Computed values

crystal, symmetry, theory, remark, result, experimental value
NaNiF4, Cmc21, r2SCAN, the magnetic order is undecided, largest atomic magnetic moment 0.95 Bohr magnetons; spontaneous magnetization 0.16 T; absolute DOS spin polarization at E_F 100 %; energy of the lowest non-ferromagnetic order relative to the ferromagnetic state 0.0 meV per magnetic atom, -
LaMnO3, Pnma, r2SCAN+rVV10, -, largest atomic magnetic moment 3.38 Bohr magnetons; spontaneous magnetization 0.78 T; absolute DOS spin polarization at E_F 100 %; energy of the lowest non-ferromagnetic order relative to the ferromagnetic state 59 meV per magnetic atom, "ordered moment = 3.7 μB (orthorhombic, for Mn, 4.2 K)"
TlFeO2, "R-3c, no. 167", r2SCAN, -, largest atomic magnetic moment 3.49 Bohr magnetons; spontaneous magnetization 0.00 T; energy of the lowest non-ferromagnetic order relative to the ferromagnetic state -443 meV per magnetic atom, -
K2NiO3, Cmcm, r2SCAN+U, -, largest atomic magnetic moment 1.86 Bohr magnetons; spontaneous magnetization 0.00 T; energy of the lowest non-ferromagnetic order relative to the ferromagnetic state -184.3 meV per magnetic atom, -
Mn3Zn, "P4/mmm, no. 123", r2SCAN, -, largest atomic magnetic moment 3.81 Bohr magnetons; spontaneous magnetization 0.78 T; absolute DOS spin polarization at E_F 34 %; energy of the lowest non-ferromagnetic order relative to the ferromagnetic state -115 meV per magnetic atom, -
KTcO(PO4), "C2/c, no. 15", r2SCAN, -, largest atomic magnetic moment 1.34 Bohr magnetons; spontaneous magnetization 0.00 T; energy of the lowest non-ferromagnetic order relative to the ferromagnetic state -304 meV per magnetic atom, -
MnNiAl, P4mm, r2SCAN, -, largest atomic magnetic moment 3.76 Bohr magnetons; spontaneous magnetization 0.00 T; absolute DOS spin polarization at E_F 0.0 %; energy of the lowest non-ferromagnetic order relative to the ferromagnetic state -80 meV per magnetic atom, -
Mn2MoN4, Fd-3m, r2SCAN, -, largest atomic magnetic moment 3.21 Bohr magnetons; spontaneous magnetization 1.22 T; absolute DOS spin polarization at E_F 76 %; energy of the lowest non-ferromagnetic order relative to the ferromagnetic state 13 meV per magnetic atom, -
Li2MnF4, Pc, PBE, -, largest atomic magnetic moment 3.99 Bohr magnetons; spontaneous magnetization 0.00 T; energy of the lowest non-ferromagnetic order relative to the ferromagnetic state -2 meV per magnetic atom, -
full-Heusler Pd2MnSn, -, PBE, -, largest atomic magnetic moment 3.96 Bohr magnetons; spontaneous magnetization 0.74 T; absolute DOS spin polarization at E_F 13 %; energy of the lowest non-ferromagnetic order relative to the ferromagnetic state 27 meV per magnetic atom, "ordered moment = 4.23 μB (for Mn, magnetic and neutron diffraction study), saturation moment per atom = 1.058 μB (saturation magnetisation)"
Li6CoAl3, P4mm, PBE, -, largest atomic magnetic moment 0.52 Bohr magnetons; spontaneous magnetization 0.03 T; absolute DOS spin polarization at E_F 10 %; energy of the lowest non-ferromagnetic order relative to the ferromagnetic state 0.0 meV per magnetic atom, -
VMnCo2As2, "I-42d, no. 122", r2SCAN, -, largest atomic magnetic moment 3.71 Bohr magnetons; spontaneous magnetization 0.56 T; absolute DOS spin polarization at E_F 100 %; energy of the lowest non-ferromagnetic order relative to the ferromagnetic state 65 meV per magnetic atom, -
Na3Fe6O10, "Pna21, no. 33", r2SCAN+U, -, largest atomic magnetic moment 3.73 Bohr magnetons, -
KCo4Se4, "I4/mmm, no. 139", r2SCAN, -, largest atomic magnetic moment 2.12 Bohr magnetons; spontaneous magnetization 0.00 T; absolute DOS spin polarization at E_F 0.0 %; energy of the lowest non-ferromagnetic order relative to the ferromagnetic state -6 meV per magnetic atom, -
NiCr2GeO6, R3, r2SCAN+U, -, largest atomic magnetic moment 2.39 Bohr magnetons; spontaneous magnetization 0.24 T; energy of the lowest non-ferromagnetic order relative to the ferromagnetic state -41 meV per magnetic atom, -
Ra2PaTiO6, "Fm-3m, no. 225", r2SCAN, -, largest atomic magnetic moment 0.62 Bohr magnetons; spontaneous magnetization 0.00 T; energy of the lowest non-ferromagnetic order relative to the ferromagnetic state -13 meV per magnetic atom, -